{"compound": "Mg2Ge", "space_group": "Pnma", "system": "+1.6% biaxial strain in the (001) plane", "method": "PBEsol", "atomic volume [Å^3/atom]": 20.4}
{"compound": "Sr2SiSe2S2", "space_group": "Ama2, No. 40", "method": "r2SCAN+rVV10", "atomic volume [Å^3/atom]": 26.1}
{"compound": "AgBiTe2", "space_group": "I-42d", "method": "HSE06", "atomic volume [Å^3/atom]": 38.5, "experimental value": "AgBiTe2 (P-3m1): volume 29.89 Å³/atom (diffraction)"}
{"compound": "PbAu2ZnGa", "space_group": "P3m1, No. 156", "method": "HSE03", "atomic volume [Å^3/atom]": 22.2}
{"compound": "HfMn2Al10", "space_group": "Cmcm", "method": "r2SCAN", "atomic volume [Å^3/atom]": 15.3}
{"compound": "TbCo2Ge2", "space_group": "I4/mmm, No. 139", "method": "r2SCAN", "atomic volume [Å^3/atom]": 15.8, "experimental value": "volume 15.99 Å³/atom (diffraction)"}
{"compound": "Ca3Fe2Ge4", "space_group": "C2/m", "method": "r2SCAN", "atomic volume [Å^3/atom]": 20.6}
{"compound": "BaSrCoN2", "space_group": "C2/m, No. 12", "method": "r2SCAN", "atomic volume [Å^3/atom]": 19.7}
{"compound": "CsSrSbCl6", "space_group": "P312", "method": "r2SCAN+rVV10", "atomic volume [Å^3/atom]": 37.0}
{"compound": "Mg2P2Se6", "space_group": "R-3", "method": "r2SCAN+rVV10", "atomic volume [Å^3/atom]": 23.9, "experimental value": "volume 23.91 Å³/atom (diffraction)"}
{"compound": "CaCd23Be6Se30", "space_group": "P1, No. 1", "method": "HSEsol", "atomic volume [Å^3/atom]": 25.3}
{"compound": "RbFe(SO4)2", "space_group": "P-3, No. 147", "method": "r2SCAN+U", "atomic volume [Å^3/atom]": 14.3}
{"compound": "4Ha-TaSe2", "system": "-1% biaxial strain in the (0001) plane", "method": "rVV10", "atomic volume [Å^3/atom]": 22.5, "experimental value": "unstrained TaSe2 (P63/mmc): volume 21.75 Å³/atom (diffraction)"}
{"compound": "ZnAl2SnO5", "space_group": "C2/m", "method": "r2SCAN+rVV10", "atomic volume [Å^3/atom]": 11.5}
{"compound": "ScNi2In", "space_group": "P63/mmc, No. 194", "method": "r2SCAN", "atomic volume [Å^3/atom]": 15.8}
{"compound": "Rb3Mg2NpS6", "space_group": "C2/m, No. 12", "method": "r2SCAN+rVV10", "atomic volume [Å^3/atom]": 24.8}
{"compound": "Sc5Co", "space_group": "C2/m, No. 12", "method": "r2SCAN", "atomic volume [Å^3/atom]": 21.9}
{"compound": "Na2La2BiCl5", "space_group": "I4/mmm", "method": "PET-OMat-S+D3(BJ) (machine-learned potential)", "atomic volume [Å^3/atom]": 34.1}
{"compound": "TiRuBi2O8", "space_group": "Amm2", "method": "r2SCAN", "atomic volume [Å^3/atom]": 13.0}
{"compound": "langasite Ba3Fe3TaSi2O14", "method": "r2SCAN+U", "atomic volume [Å^3/atom]": 14.6}
{"compound": "Zn3Be2S5", "space_group": "Cm, No. 8", "method": "r2SCAN", "atomic volume [Å^3/atom]": 17.4}
{"compound": "Ti2NbZn", "space_group": "P4/mmm", "method": "r2SCAN", "atomic volume [Å^3/atom]": 16.8}
{"compound": "AgLi2LaP2", "space_group": "P-3m1", "method": "PBEsol", "atomic volume [Å^3/atom]": 17.4}
{"compound": "SrGe6N8", "space_group": "Imm2, No. 44", "method": "r2SCAN", "atomic volume [Å^3/atom]": 13.6}